Compound; Space group; System; measured; Method; Remark; Result
LaYRhGe; Amm2, orthorhombic; -; -; r2SCAN meta-GGA; -; "permittivity at 633 nm (ε1) 3.6; permittivity at 633 nm (ε2) 19"
Li8HgGa2; R-3m, rhombohedral; -; -; r2SCAN meta-GGA; -; "unscreened plasma energy of free electrons 5.80 eV; lowest plasmon 2.83 eV; width of clear window above plasmon 0.00 eV; plasmonic quality −ε1/ε2 at 633 nm 2.9; sunlight absorbed by an opaque piece 23 %; daylight through a 10 nm film 61 %"
La4Ge3; I-43d, cubic; -; -; r2SCAN meta-GGA; -; "mean phonon frequency (La) 92 cm-1; mean phonon frequency (Ge) 125 cm-1"
ZrSSe; Cm, monoclinic; at the lattice parameters of MoSSe; ZrSSe (P-3m1): band gap = 1.46 eV (single crystal, n-type, approximate); HSE06+D3(BJ); -; computed band gap 0.0 eV
Be2GeSiP4; I-4, tetragonal; -; -; r2SCAN + spin-orbit coupling; -; "undoped Seebeck coefficient with scattering by density of states (600 K) -675 μV/K; undoped Seebeck coefficient with scattering by density of states (900 K) -433 μV/K"
Ni3Bi2Se2; C2/m; neutral Se-on-Bi antisite (site 1 of 2), 28-atom cell, from the pure elements; -; PET-OMat-S (machine-learned potential); -; formation energy 0.2 eV
antiperovskite La3InO; -; -; -; r2SCAN meta-GGA; -; formation energy -1.6 eV per atom
luzonite Ga0.75Al0.25As; P-43m, cubic; gallium vacancy; -; r2SCAN with HSE06 band edges; further charges may be stable; "zero phonon line (electron capture at charge -1) 0.98 eV; relaxation energy (electron capture at charge -1) 0.21 eV; mean phonon energy (electron capture at charge -1) 22 meV; lower bound on the Huang Rhys factor (electron capture at charge -1) 9.6; classical barrier to nonradiative capture (electron capture at charge -1) 0.68 eV; emission peak if radiative (electron capture at charge -1) 0.76 eV"
ZrTi2AlIn2; I4/mmm, tetragonal; -; -; r2SCAN+SOC; -; computed band gap 0.0 eV
Y6SnTe5; C2/m; -; -; r2SCAN+rVV10; -; "field gradient Vzz (Sn) -0.19 ×10²¹ V/m²; field gradient's asymmetry (Sn) 0.50"
InClF2; P4_2/mnm, tetragonal; -; -; r2SCAN meta-GGA; -; "energy above hull 11 meV/atom; cohesive energy 3.69 eV/atom; density 4.42 g/cm³"
ScAsTe; Pnma; -; -; r2SCAN+D4; -; "shear modulus 50 GPa; Young's modulus 123 GPa"
CoBiS; Pmn2_1, orthorhombic; -; -; DFT (PBEsol); -; lowest optical phonon at the zone centre (negative if imaginary) 85.34 cm⁻¹
Cu3SbTe4; C2/m, monoclinic; -; -; r2SCAN meta-GGA; -; mean distance from the Cu site to its 6 nearest neighbours 2.863 Å
HP1-SiS2; -; uniaxial [010] strain of +0.8%; -; rVV10; -; computed smallest direct gap 3.090 eV
rhombohedral KLuS2(10-14) on tetragonal Rb2HgO2(001); -; -; -; r2SCAN+rVV10 with HSE06 band edges; -; "valence offset (film less substrate) 2.45 eV; conduction offset (film less substrate) 2.33 eV"
BaCu2GeSe4; I222, orthorhombic; under biaxial strain of +0.75% in the (001) plane; unstrained BaCu2GeSe4 (P31): band gap = 1.91 eV (powder, optical); rev-vdW-DF2; -; computed band gap 0.0 eV
CaZn2Ge2; C2/m, monoclinic; -; -; r2SCAN meta-GGA; -; "interband ε2 (0.5 eV) 8.0; interband ε2 (0.75 eV) 15; interband ε2 (1 eV) 28; interband ε2 (1.25 eV) 29; interband ε2 (1.5 eV) 30; interband ε2 (2 eV) 30"
Li2PbNpCl8; P-1, triclinic; -; -; r2SCAN+U; -; "electrons per atom (filled shells, Cl 3p) 5.4; band centre from the valence band top (filled shells, Cl 3p) -1.85 eV"
Ti(SeO3)2; P2_1/c, monoclinic; oxygen-site nitrogen, Wyckoff position 4e (0.26, 0.16, 0.17), at the chemical potential limit most favorable to the defect; -; r2SCAN with HSE06 band edges; further charges may be stable; "formation energy with Fermi level at valence band top (charge +1) 3.30 eV; formation energy with Fermi level at valence band top (charge 0) 4.36 eV; formation energy with Fermi level at valence band top (charge -1) 6.05 eV"
Sr3Cu2RuO9; P-3m1; -; -; r2SCAN+U; -; "nearest neighbours (Ru–O) 1.90 Å; nearest neighbours (Cu–O) 1.91 Å; nearest neighbours (Sr–O) 2.68 Å"
SrClI; P4/nmm, tetragonal; -; -; DFT (PBEsol); -; volume 30 Å³ per atom
C14H16CuF6N8O6S2; P-1, triclinic; -; -; HSE06 hybrid DFT; -; computed least direct gap 4.07 eV
YSc5In3; P6_3/mcm, hexagonal; -; -; r2SCAN meta-GGA; -; "states at the Fermi level per eV per atom of its element (Y 4d) 0.93; states at the Fermi level per eV per atom of its element (Sc 3d) 1.23; states at the Fermi level per eV per atom of its element (In 5s) 0.005; states at the Fermi level per eV per atom of its element (In 5p) 0.16"